DFT results

| compound | space group | case | method | remark | result | measured |
|---|---|---|---|---|---|---|
| Hf3Ni | Cmcm | - | DFT-r2SCAN | - | free-carrier plasma energy without interband screening 2.62 eV; minimum Drude plasma frequency over polarization directions 2.22 eV; energy of the lowest-lying plasmon 16.63 eV; negative of the ratio of the real to the imaginary part of the permittivity at 633 nm 0.13; solar absorptivity of the opaque material 41 %; T_vis of a 10 nm film 23 % | - |
| SrAu2InGa | P4/nmm | - | DFT-r2SCAN | - | ε_2 at 0.5 eV excluding the intraband (Drude) term 98; ε_2 at 0.75 eV excluding the intraband (Drude) term 49; ε_2 at 1 eV excluding the intraband (Drude) term 37; ε_2 at 1.25 eV excluding the intraband (Drude) term 35; ε_2 at 1.5 eV excluding the intraband (Drude) term 27; ε_2 at 2 eV excluding the intraband (Drude) term 14 | - |
| Zn2Ga2O5 | R3m, No. 160 | - | DFT-r2SCAN | - | c_v at 298 K 0.493 J g⁻¹ K⁻¹ | - |
| Heusler Rh2MnSn | Fm-3m | - | optB88-vdW | - | formation energy from the elements -0.39 eV/atom | - |
| Sr2PdAmO6 | P21/c | - | DFT-r2SCAN | - | Fermi-level DOS projected onto Sr 4d orbitals (per eV per Sr atom) 0.001; Fermi-level DOS projected onto Pd 4d orbitals (per eV per Pd atom) 0.055; Fermi-level DOS projected onto Am 6d orbitals (per eV per Am atom) 0.002; Fermi-level DOS projected onto Am 5f orbitals (per eV per Am atom) 0.20; Fermi-level DOS projected onto O 2p orbitals (per eV per O atom) 0.014 | - |
| SrRhCu2 | Pmmn | - | DFT-r2SCAN | - | average Bader volume per Sr atom 20.2 Å³; average Bader volume per Rh atom 25.4 Å³; average Bader volume per Cu atom 16.9 Å³ | - |
| Sn2HgZn3Te6 | P3m1, No. 156 | - | DFT-r2SCAN | without LO-TO splitting | maximum zone-center phonon frequency (no LO-TO splitting) 174 cm-1 | - |
| CoPd9Au2 | P4/mmm, No. 123 | - | DFT-r2SCAN | - | Co–Pd nearest-neighbor distance 2.70 Å; d_NN(Pd–Pd) 2.70 Å; Pd–Au nearest-neighbor distance 2.78 Å | - |
| NbIr7 | Fm-3m, No. 225 | - | r²SCAN+SOC | - | near-Fermi-level density of states (DOS, window half-width ≈ 0.4 eV) 0.724 states/eV per atom | - |
| NaAgSr2Cl6 | R3 | - | r²SCAN+rVV10 | - | VB1–VB2 splitting 0.00 eV | - |
| ZrTaAl6 | P4/mmm, No. 123 | - | DFT-r2SCAN | - | Fermi-level DOS projected onto Zr 4d orbitals (per eV per Zr atom) 0.53; Fermi-level DOS projected onto Ta 5d orbitals (per eV per Ta atom) 0.53; Fermi-level DOS projected onto Al 3p orbitals (per eV per Al atom) 0.074 | - |
| Pt (001) on Y2SiO5 (−111) (X2 oxyorthosilicate type) | - | - | r²SCAN+rVV10 | this method failed a lab check: a work of adhesion's change between two substrates | separation work 1.59 J m⁻²; adhesion work (no more than twice the surface energy of the metal) 1.59 J m⁻²; wetting angle θ 111 ° | - |
| Rh4Zn3Ge | P4/mmm, No. 123 | - | DFT-r2SCAN | - | average Bader volume per Rh atom 15.9 Å³; average Bader volume per Zn atom 10.3 Å³; average Bader volume per Ge atom 12.0 Å³ | - |
| Ti9ZnGa2 | P4/mmm, No. 123 | - | DFT-r2SCAN | - | volume per atom 16.2 A^3/atom | - |
| CaHfO3 (calcium hafnate) | Imma, No. 74 | V_Ca^×, 30-atom cell | DFT-r2SCAN | - | mean radial displacement of the defect's first coordination shell (positive outward) 0.179 Å; largest atomic shift in the host crystal 0.190 Å | - |
| Sc2TeSe2 | Immm, No. 71 | Te_i, in the growth that favours it most | r²SCAN+rVV10 with HSE06 band edges | - | defect formation energy ΔH_D,q (q = +2, E_F = E_V) 1.39 eV; defect formation energy ΔH_D,q (q = +1, E_F = E_V) 1.08 eV; defect formation energy ΔH_D,q (q = 0, E_F = E_V) 0.95 eV; defect formation energy ΔH_D,q (q = -1, E_F = E_V) 2.12 eV; defect formation energy ΔH_D,q (q = -2, E_F = E_V) 3.44 eV | - |
| ZnSe (zinc(II) selenide) | R3m, No. 160 | - | DFT-PBEsol | - | electron effective mass m* 0.09 m0 | ZnSe (phase not stated): electron mass 0.16 m_e (4.2 K, photoluminescence) |
| A15-type V3Ge | - | -0.5% uniaxial strain along [001] | TM | - | volume per atom 13.2 A^3/atom | unstrained V3Ge (Pm-3n): volume 13.61 Å³/atom (diffraction) |
| wurtzite-derived zinc silicon nitride | - | P_Si, in the growth that favours it most | r²SCAN with HSE06 band edges | - | defect formation energy ΔH_D,q (q = +1, E_F = E_V) -2.16 eV; defect formation energy ΔH_D,q (q = 0, E_F = E_V) 2.63 eV; defect formation energy ΔH_D,q (q = -1, E_F = E_V) 7.74 eV | - |
| Ba2CaC6O6N6 | R-3, No. 148 | V_N, in equilibrium with the phases into which the crystal would decompose | r²SCAN with HSE06 band edges | further charges may be stable | defect formation energy ΔH_D,q (q = +1, E_F = E_V) -0.97 eV; defect formation energy ΔH_D,q (q = 0, E_F = E_V) 2.14 eV; defect formation energy ΔH_D,q (q = -1, E_F = E_V) 6.46 eV | - |
| Be2SbN3 | Cmc21, No. 36 | on the lattice of Be2PN3 | DFT-HSE06 | - | calculated E_g (direct) 3.813 eV | - |
| VNi15Sb4 | P4/mmm, No. 123 | - | r²SCAN+SOC | - | magnetocrystalline anisotropy constant 0.19 MJ/m³; magnetization due to electron spin 0.10 T | - |
| NaNiH3 | Pm-3m | - | DFT-r2SCAN | - | volume per atom 7.8 A^3/atom | - |
| Sc3ZnGa2 | P-3m1, No. 164 | - | DFT-r2SCAN | - | ε_2 at 3 eV excluding the intraband (Drude) term 15; ε_2 at 5 eV excluding the intraband (Drude) term 7.9 | - |
| NbGaSb | P4/nmm | - | DFT-r2SCAN | - | plasma frequency ω_p 3.80 eV; RMS Fermi velocity 5.02 ×10⁵ m/s; figure of merit ρ_0λ 17.8 ×10⁻¹⁶ Ω m²; smallest principal plasma frequency 2.08 eV; largest principal plasma frequency 4.42 eV; ρ_0λ along the best axis 13.4 ×10⁻¹⁶ Ω m² | - |
| TiNi2Cu2 | Immm, No. 71 | - | DFT-r2SCAN | - | ε_2 at 3 eV excluding the intraband (Drude) term 20; ε_2 at 5 eV excluding the intraband (Drude) term 8.6 | - |
| CaCuF4 | I4/mcm, No. 140 | (101) slab, outermost layer F, subsurface Cu, from the bulk band edges | DFT-HSE06 | - | surface electron affinity (EA) 3.66 eV | - |
| alpha-nickel molybdate | C2/m, No. 12 | at 600 K | r²SCAN+U | - | median free path ℓ of the phonons that carry heat 17 nm; median phonon group velocity (heat-carrying modes) 3.1 km s⁻¹; median lifetime of the phonons responsible for heat conduction 4.5 ps | - |
| PtBi3 | Im-3, No. 204 | - | r²SCAN+rVV10 | - | 450 nm reflectance 58 %; 550 nm reflectance 59 %; 633 nm reflectance 64 %; 650 nm reflectance 64 % | - |
| La7GeP5 | Cmcm, No. 63 | - | r²SCAN+rVV10 | - | bulk modulus K 66 GPa | - |
| Ho2Co3Si5 | C2/c, No. 15 | - | DFT-r2SCAN | - | N(E_F) 0.38 per eV per atom | - |
| Mo3S4Se2 | Cm, No. 8 | at 4 GPa | GFN1-xTB (tight binding) | doubtful | electron effective mass m* 1.06 m0 | - |